Computed values

pyrite-type magnesium ditelluride (Pa-3) / r2SCAN+rVV10 / volume 29.1 Å³/atom; vs lab value: volume 28.89 Å³/atom (diffraction)
Cs2RbTaS2Se2 (Cmm2) / r2SCAN / mean electron effective mass 1.03 m_e
tetragonal dizinc titanate, Al(Zn), Wyckoff position 4a (0, 0.24, 0) / HSE06 (remark: further charges may be stable) / transition level above valence band (+1/0) 3.63 eV / transition level below conduction band (+1/0) 0.53 eV
barium tantalum vanadium nitride (Ba2TaVN6) (Amm2) / HSE06 / hole mass (harmonic mean over directions) 0.596 m_e / highest zone-centre vibration of the computed cell 1232 cm⁻¹
rhombohedral NdAlO3(01-12) on top of orthorhombic Rh2O3(100) / r2SCAN+rVV10 / shortest distance across 1.97 Å
double perovskite La2MgPtO6, Pt(La) / HSE06 / transition level above valence band (-2/-3) 3.13 eV / transition level below conduction band (-2/-3) 0.77 eV
I4/mmm WSi2(101) on Imma SiB3(010) / r2SCAN+rVV10 / shortest distance across 2.08 Å / interface dipole -0.77 eV
La3As2Se (Immm), on the lattice of La3As2S / HISS / lowest optical phonon at the zone centre (negative if imaginary) 90.76 cm⁻¹
tantalum vanadium gallium carbide (TaV3Ga2C2) (P3m1) / r2SCAN / field gradient Vzz (Ta) 15.1 ×10²¹ V/m² / field gradient's asymmetry (Ta) 0.00 / quadrupole coupling size (Ta) 1159 MHz / highest NQR line (Ta) 248 MHz
La-Ni-Pt compound LaNi2Pt3 (P6/mmm) / r2SCAN / electrons per atom (filled shells, Pt 5d) 8.9 / band centre from the Fermi level (filled shells, Pt 5d) -3.71 eV
Nb-Rh-Al compound NbRh2Al3 (P4/mmm) / HSE06 / density of states within about 0.2 eV of the Fermi level 0.285 states/eV per atom
silver indium hafnium sulfide (AgInHfS4) (Imma), p-type conduction / r2SCAN + SOC (remark: The undoped crystal's own electrons and holes change the coefficient by 10 μV/K or more up to 10¹⁸ per cm³ at 900 K, and the second set's often at heavier doping and lower temperature too. Those values hang on the gap, and on giving electrons and holes the same relaxation time. r2SCAN usually makes a gap too narrow. HSE06 gives these bands a gap of 1.55 eV) / Seebeck coefficient at 900 K (doping 1e+18 per cm³) 585 μV/K / Seebeck coefficient at 900 K (doping 1e+19 per cm³) 565 μV/K / Seebeck coefficient at 900 K (doping 1e+20 per cm³) 371 μV/K / Seebeck coefficient at 900 K (doping 1e+21 per cm³) 182 μV/K
Sb2O2Se (I4/mmm) / LDA / lowest optical phonon at the zone centre (negative if imaginary) -53.75 cm⁻¹
V-Au-Ga compound V4AuGa (Cmmm) / PBEsol / phonon-limited resistivity at 300 K 65.4 μΩ cm
cesium vanadium bromide (CsVBr3) (P63/mmc) / r2SCAN+U+rVV10 / distance to the next valence band of its spin 0.00 eV
potassium iridium selenide (KIrSe2) (R-3m), (11-20) surface, 9.7-Å-thick slab / HSE06 / calculated band gap 1.01 eV
FeTi(PO4)2 (P21/m) / r2SCAN+U / hole mass (along b) 46 m_e
potassium lanthanum bismuth telluride (K2LaBiTe4) (P2/m) / r2SCAN+rVV10 / isochoric specific heat at 298 K 0.209 J/(g K)
P-4m2 InGaSb2(100) [zincblende (110)] on P-3m1 La2O2Se(0001) / r2SCAN+rVV10 with HSE06 band edges / valence offset (film less substrate) 1.47 eV / conduction offset (film less substrate) -1.68 eV
C12H14ClN3 (P-1) / HSE06 / calculated band gap 2.46 eV
CaAlSiO4F (C2/c), N(O), 8f lattice site located at 0.1, 0.21, 0.61 / HSE06 / transition level above valence band (+3/+2) 0.12 eV / transition level below conduction band (+3/+2) 7.15 eV / transition level above valence band (+2/+1) 1.45 eV / transition level below conduction band (+2/+1) 5.82 eV / transition level above valence band (+1/0) 1.62 eV / transition level below conduction band (+1/0) 5.65 eV
Cu3SeS (P63mc) / r2SCAN / interband ε2 (0.5 eV) 26 / interband ε2 (0.75 eV) 15 / interband ε2 (1 eV) 9.3 / interband ε2 (1.25 eV) 2.9 / interband ε2 (1.5 eV) 0.93 / interband ε2 (2 eV) 0.93
yttrium scandium silicide (Y2ScSi2) (P4/mbm) / r2SCAN / wavelength (dip in reflectance) 670 nm / reflectance (dip in reflectance) 44 %
(10-11)-oriented gamma-pentaniobium trisilicide surface / r2SCAN / surface energy 2.35 J/m2